Reported measurements

By experiment, one obtains for KBr (rock salt, Fm-3m, 8 atoms per cell) a conventional cell volume of 287 Å³.
By experiment, one obtains for KFe2S3 (Cmcm, 24 atoms per cell, powder X-ray diffraction) a conventional cell volume of 540 Å³.
By experiment, one obtains for CdPdF6 (R-3, hexagonal axes, 24 atoms per cell, diffraction) a conventional cell volume of 322 Å³.
By experiment, one obtains for C12H14MnN4O14 (P-1, Z = 1, 297 K, diffraction) a conventional cell volume of 449 Å³.
Measurements on Si3N4 (P63, Z = 2, diffraction) yield a conventional cell volume of 145 Å³.
By experiment, one obtains for YbMg2 (MgZn2 type (C14), P63/mmc, 12 atoms per cell) a conventional cell volume of 342 Å³.
By experiment, one obtains for Ta5Ga3 (I4/mcm, Z = 4, single crystal, 293 K, single-crystal X-ray diffraction) a conventional cell volume of 534 Å³.
Measurements on CuI (zincblende, F-43m, 8 atoms per cell) yield a conventional cell volume of 222 Å³.
Measurements on CoGe (FeSi type (B20), P213, Z = 4) yield a conventional cell volume of 100 Å³.
Measurements on FeH12C2N2Cl4 (Pccn, Z = 4, 300 K, diffraction) yield a conventional cell volume of 998 Å³.
By experiment, one obtains for Sm3Ge2Ru2 (Pbcm, Z = 4, diffraction) a conventional cell volume of 595 Å³.
Measurements on CaFeSO (P63mc, 8 atoms per cell, 293 K, X-ray diffraction) yield a conventional cell volume of 138 Å³.
Measurements on Cs2GeCl6 (Fm-3m, Z = 4) yield a conventional cell volume of 1060 Å³.
By experiment, one obtains for CaMn2O4 (Pbcm, Z = 4, 300 K, diffraction) a conventional cell volume of 306 Å³.
By experiment, one obtains for Lu2Fe17 (hexagonal, P63/mmc, 38 atoms per cell, single crystal) a conventional cell volume of 506 Å³.
By experiment, one obtains for LiMn2O4 (cubic spinel, Fd-3m, Z = 8, powder XRD) a conventional cell volume of 559 Å³.
By experiment, one obtains for K2Mn2Zn4Si4O15 (Imm2, Z = 2, diffraction) a conventional cell volume of 737 Å³.
Measurements on TiSe2 (CdI2 type, P-3m1, 3 atoms per cell) yield a conventional cell volume of 65 Å³.
Measurements on Ag5Zn8 (γ-brass, I-43m, 52 atoms per cell) yield a conventional cell volume of 815 Å³.
Measurements on ZnCdPt2 (P4/mmm, Z = 1, diffraction) yield a conventional cell volume of 61 Å³.
Measurements on TaN (cubic, Fm-3m, Z = 4, powder) yield a conventional cell volume of 81 Å³.
Measurements on C12H16Cl4N2O6Pt (P-1, 41 atoms per cell, 173 K, diffraction) yield a conventional cell volume of 466 Å³.
Measurements on TmPt3 (Pm-3m, Z = 1, diffraction) yield a conventional cell volume of 66 Å³.
By experiment, one obtains for Sr2TiO4 (Ruddlesden-Popper, I4/mmm, Z = 2) a conventional cell volume of 192 Å³.